Computed values

Q: What does r2SCAN meta-GGA give for ordered Ba0.25Sr0.75O (space group Cmmm) (remark: without LO-TO splitting)?
A: The highest-frequency Γ mode without LO–TO splitting is 442 cm-1.

Q: What does r2SCAN meta-GGA give for Ti2CoIn (space group F-43m) (remark: doubtful; without LO-TO splitting)?
A: The highest-frequency Γ mode without LO–TO splitting is 263 cm-1.

Task: estimate the DFT-LDA result for zincblende copper(I) bromide (remark: without LO-TO splitting).
Answer: highest-frequency Γ mode without LO–TO splitting 160 cm-1
When CuBr (F-43m) is measured, the highest zone-centre phonon is 135 cm⁻¹ (77 K, inelastic neutron scattering).

Task: estimate the r2SCAN meta-GGA result for Sr4GeTeI2 (space group P2/m) (uniaxially strained by -1.5% along [100]) (remark: without LO-TO splitting).
Answer: highest-frequency Γ mode without LO–TO splitting 167 cm-1

Task: estimate the SevenNet-l3i5 (machine-learned potential) result for Sc4InSiC2 (space group P-6m2) (remark: without LO-TO splitting).
Answer: highest-frequency Γ mode without LO–TO splitting 545 cm-1

Q: What does GGA-PBEsol give for Zr2N2O (space group I4/mmm) (remark: without LO-TO splitting)?
A: The highest-frequency Γ mode without LO–TO splitting is 752 cm-1.

Task: estimate the MACE-MPA-0+D3(BJ) (machine-learned potential) result for YHOSe (space group P21/m) (-4.5% biaxial strain in the (001) plane, other dimensions held) (remark: without LO-TO splitting).
Answer: highest-frequency Γ mode without LO–TO splitting 3332 cm-1

Task: estimate the PET-OMAD-S (machine-learned potential) result for Sr3Ag2Zn2As4 (space group P-3m1) (remark: without LO-TO splitting).
Answer: highest-frequency Γ mode without LO–TO splitting 210 cm-1